Task: estimate the r2SCAN meta-GGA result for Sc₂V₄Ga₃N₃ (#15).
Answer: unscreened plasma frequency 1.59 eV, vF,rms 1.73 ×10⁵ m/s, figure of merit ρ0λ 38.3 ×10⁻¹⁶ Ω m², smallest intraband plasma frequency 0.88 eV, max. plasma freq. 1.88 eV and figure of merit ρλ along the optimal transport axis 27.8 ×10⁻¹⁶ Ω m²

Task: estimate the r2SCAN+rVV10 result for FeNbTe₃ (#11) (at 300 K).
Answer: phonon thermal conductivity 4.3 W/mK, lattice contribution to thermal conductivity in the isotopically pure limit 4.4 W/mK, κph with boundary scattering for 100 nm grains 2.8 W/mK, lattice thermal diffusivity 2.9 mm²/s, isochoric volumetric heat capacity 1.48 MJ/(m³ K) and specific-heat-weighted anharmonic phonon linewidth in percent of frequency 1.2

Task: estimate the DFT (PBEsol) result for ZrHf₂TaN₄ (#10).
Answer: formation energy per atom -1.7 eV/atom

Q: What does r2SCAN meta-GGA give for Al₂PAs (#26) (at 2 GPa)?
A: The atomic volume is 21 Å³/atom.

Task: estimate the r2SCAN+rVV10 result for K₂MnSe₂S (#2).
Answer: mh* at 3° from [011̄] 3.0 m_e and effective hole mass along a direction 6° from the a axis 23 m_e

Task: estimate the r2SCAN meta-GGA result for Rb₄RhO₄ (#87).
Answer: E above hull 0.0 meV atom⁻¹, energy of cohesion 3.47 eV/atom and density ρ 4.49 g/cm3

Q: What does r2SCAN+rVV10 give for HgCd2S3 (Cmc21)?
A: The mean phonon frequency ⟨ω⟩ for Hg atoms is 57 1/cm, the mean phonon frequency ⟨ω⟩ for Cd atoms is 99 1/cm and the mean phonon frequency ⟨ω⟩ for S atoms is 247 1/cm.

Task: estimate the r2SCAN+rVV10 shifted to the HSE06 gap result for Sc₂PuCl₆ (#12).
Answer: long-wavelength index of refraction 2.85, high-frequency relative permittivity 8.10, optical birefringence (λ → ∞) 1.204, Δn at 589 nm 1.407 and direct-transition absorption onset at α = 1 × 10⁴ cm⁻¹ 0.69 eV

Task: estimate the r2SCAN meta-GGA result for Eu3AuO6 (P-1).
Answer: mh* at 10° from [11̄0] 1.8 m_e, mh* at 15° from [110] 1.9 m_e and effective mass of holes at 8° to the ab-plane normal 9.7 m_e

Task: estimate the r2SCAN+U result for Ce₂Br₂Cl₃ (#12).
Answer: zz component of the Br electric-field-gradient tensor in its principal axis system 8.66 ×10²¹ V/m², asymmetry parameter of the electric field gradient at Br 0.39, modulus of the bromine nuclear quadrupole coupling e²Qq/h 64.6 MHz and maximum bromine nuclear quadrupole resonance (NQR) frequency 33.1 MHz

Q: What does r2SCAN+U give for Mg₃CoO₄ (#65) (at 300 K)?
A: The κL along a in a single 100 nm grain is 15 W/mK, the b-axis lattice thermal conductivity of a single 100 nm grain is 13 W/mK and the single-grain lattice thermal conductivity κl (c axis, 100 nm grain) is 17 W/mK.

Q: What does r2SCAN meta-GGA give for SrOs₂P₂ (#139)?
A: The lightness in the CIE L*a*b* color space is 66, the CIELAB a* is 7, the CIELAB yellow-blue coordinate b* is -2 and the CIELAB chroma is 7.

Q: What does r2SCAN with HSE06 band edges give for H in an interstitial position (Hᵢ) in La₄Si₂O₇S₃ (#141) (in the growth that favours it most)?
A: The defect formation energy ΔHD,q (q = +1, EF = EV) is -0.77 eV and the defect formation energy ΔHD,q (q = -1, EF = EV) is 4.25 eV.

Q: What does r2SCAN meta-GGA give for Hf₄ZrCu (#123)?
A: The ε″ (interband, 0.5 eV) is 67, the ε″ (interband, 0.75 eV) is 58, the ε″ (interband, 1 eV) is 42, the ε″ (interband, 1.25 eV) is 38, the ε″ (interband, 1.5 eV) is 30 and the ε″ (interband, 2 eV) is 16.

Task: estimate the r2SCAN meta-GGA result for the (11-20) surface of HgGa4Sb4Te (R3m) (remark: on (11−20), S next to Ga, H to Sb).
Answer: kinetic barrier to dissociation of surface-bound H₂S with the r2SCAN meta-GGA 0.36 eV, DFT-r2SCAN transition-state energy for bond cleavage in H₂S -0.27 eV and r2SCAN dissociative adsorption energy of H₂S (adjacent fragments) -0.66 eV

Q: What does Boltzmann equation in r2SCAN give for La2TiO5 (Pnma)?
A: The fraction of the phonon thermal conductivity carried by interband tunneling at 300 K (r2SCAN BTE) is 20.32 %, the r2SCAN Boltzmann-transport lattice thermal conductivity anisotropy (highest/lowest direction) at 300 K is 2.28, the lattice thermal conductivity along the least conductive direction at 300 K (BTE, r2SCAN) is 1.91 W/mK, the mean fractional phonon linewidth ⟨Γ/ω⟩ at T = 300 K from r²SCAN is 4.5 % and the average lattice thermal conductivity at 300 K from the Boltzmann transport equation with r2SCAN is 2.78 W/mK.

Task: estimate the r2SCAN meta-GGA result for Sr₂CuZn₃ (#69).
Answer: NN Cu–Zn separation 2.50 Å and NN Sr–Zn separation 3.32 Å

Task: estimate the DFT (PBEsol) result for LCO (#59).
Answer: density ρ 5.101 g/cm3, mean nearest-neighbour distance 1.904 Å, lattice parameter a 2.823 Å, b lattice parameter 3.819 Å, c 5.910 Å and ⟨d⟩ from the Co site to its 4 NNs 1.898 Å
As measured, LiCoO2 (layered rhombohedral, R-3m) has a density of 5.05 g/cm³.

Q: What does r2SCAN+U give for Ni₃(P₂O₇)₂ (#14)?
A: The atomic volume is 11 Å³/atom.

Task: estimate the r2SCAN meta-GGA result for FeSi-type osmium monosilicide (#198).
Answer: Os 5d PDOS per atom integrated over occupied states 7.2, centre of gravity of the occupied Os 5d states with respect to the top of the valence band -3.64 eV, Si 3p PDOS per atom integrated over occupied states 2.7 and centre of gravity of the occupied Si 3p states with respect to the top of the valence band -5.34 eV

Task: estimate the r2SCAN+rVV10 result for Bi2Si3O9 (P63/m).
Answer: K0 67 GPa

Task: estimate the r2SCAN meta-GGA result for AgZnIn₂ (#166).
Answer: unscreened plasma frequency 7.98 eV, vF,rms 12.6 ×10⁵ m/s, figure of merit ρ0λ 10.2 ×10⁻¹⁶ Ω m², smallest intraband plasma frequency 6.47 eV, max. plasma freq. 8.63 eV and figure of merit ρλ along the optimal transport axis 9.05 ×10⁻¹⁶ Ω m²

Task: estimate the r2SCAN+D3(BJ) result for an atomically thin sheet of Ge₂PtSe₂Te₂ (#12) (2 layers).
Answer: cleavage energy 0.4 J/m²

Q: What does OFR2 give for MnPt₃ (#123) (remark: not the ground state)?
A: The net spin moment is 1.0 μB/atom.
Experiment gives MnPt3 (Pm-3m) a saturation moment per atom of 1.01 μB.